Computed values

Compound & Symmetry & Case & Functional & Remark & Result & measured \\
\hline
Hf2GeN2I4 & Pm & - & r2SCAN+D4 & - & ΔHf -1.2 eV per atom & - \\
In2Sn & Fm-3m & - & PBEsol & - & volume 30 A^3/atom & - \\
K2Bi2Ta2WO12 & Ama2 & - & HSE06 with spin-orbit coupling & - & proportion of conduction band edge spin polarization along one axis, HSE06 hybrid functional 100 %; conduction-band-edge spin splitting calculated with HSE06 74 meV; HSE06 Rashba coefficient αR at the CBM 0.55 eV Å; overall single-axis fraction of the CBM spin texture (HSE06) 100 % & - \\
hexagonal Laves phase HfCr2 & - & - & r2SCAN & - & net magnetic moment μ 0.0 μB per atom & - \\
Ba2MoO4 & I4/mmm & - & a test of r2SCAN+U's magnetic order (no splitting calculated) & - & mean AM spin splitting at the HSE06 level 0.000 eV & - \\
BaMg2PbSn & P4/nmm & - & phonons alone in PBEsol, at 300 K, with spin-orbit coupling & - & ρph(300 K) with SOC 32.49 μΩ·cm; electron MFP at 300 K, SOC included 11.1 nm & - \\
YSeCl & Pnma & - & HSE06 & - & calculated band-gap energy 3.9 eV & - \\
cubic double perovskite BYNO & - & +1.5% biaxial strain in the (001) plane, other dimensions held & r2SCAN & doubtful & hole effective mass (harmonic mean over directions) 1.485 m₀ & - \\
In2AlAs3 & P3m1 & - & GW (G₀W₀@PBE) & - & calculated band-gap energy 0.8 eV & - \\
ThTl & Fm-3m & - & r2SCAN & - & ΔHf 0.0 eV per atom & - \\
NaBeAs & P-6m2 & - & r2SCAN & - & volume 19 A^3/atom & NaBeAs (P63/mmc): volume = 18.85 Å³/atom (diffraction) \\
Zr2Ir & Pnma & - & r2SCAN & - & density ρ 10.10 g/cm^3; energy of cohesion 6.93 eV per atom; D(EF) 0.774 per eV per atom & - \\
Na3InP2 & P21/c & - & r2SCAN & - & volume 22 A^3/atom & volume = 22.15 Å³/atom (diffraction) \\
Hf(SO4)2·4H2O & Fddd & - & r2SCAN+rVV10 & - & net magnetic moment μ 0.0 μB per atom & - \\
boron trioxide & Fmm2 & - & r2SCAN & - & density ρ 2.25 g/cm^3; ΔE vs. competing phases 38 meV per atom; energy of cohesion 6.69 eV per atom & B2O3 (amorphous, vitreous): density = 1.81 g/cm³; B2O3 (phase not stated): cohesive energy = 3145.7 kJ/mol, or 6.5206 eV per atom (298 K, standard enthalpy of atomisation) \\
skutterudite Co2Ge3Se3 & - & - & r2SCAN+rVV10 & - & volume 18 A^3/atom & Co2Ge3Se3 (R3): volume = 17.86 Å³/atom (diffraction) \\
Cr3Si-type Ta3Si & - & - & PBE & - & volume 17 A^3/atom & - \\
Ga2SiHSe2 & P-3m1 & - & G₀W₀@r2SCAN (with r2SCAN's spin-orbit coupling added) & - & calculated spin-orbit-corrected G0W0 minimum direct gap 2.10 eV; smallest vertical gap minus band gap by single-shot GW including spin-orbit effects 0.00 eV & - \\
Hf3Nb2B6 & Cmmm & (010) surface & r2SCAN & - & surface energy γ 2.7 J m⁻² & - \\
Zn2PI & P-4m2 & - & r2SCAN & - & calculated band-gap energy 1.6 eV & - \\
MoSi2-type Ti2Pd & I4/mmm & +1.5% biaxial strain in the (001) plane & r2SCAN & without LO-TO splitting & highest phonon wavenumber at q = 0 (without LO–TO splitting) 314 1/cm & - \\
Pd2GaSi & Fm-3m & - & r2SCAN & - & logarithmic average phonon frequency ω_log in r2SCAN 9.1 meV; r2SCAN London penetration depth λL in the clean limit 38 nm; clean-limit coherence length (r2SCAN) 130 nm; relative spread of the superconducting gap Δk across the Fermi surface in r2SCAN 40 %; λ⟨ω²⟩ (r2SCAN) 151 meV² & - \\
RbZnSb3O6 & P3 & - & r2SCAN & - & ΔHf -1.4 eV per atom & - \\
RaHfS3 & Pnma & - & r2SCAN+rVV10 & - & ΔHf -2.1 eV per atom & - \\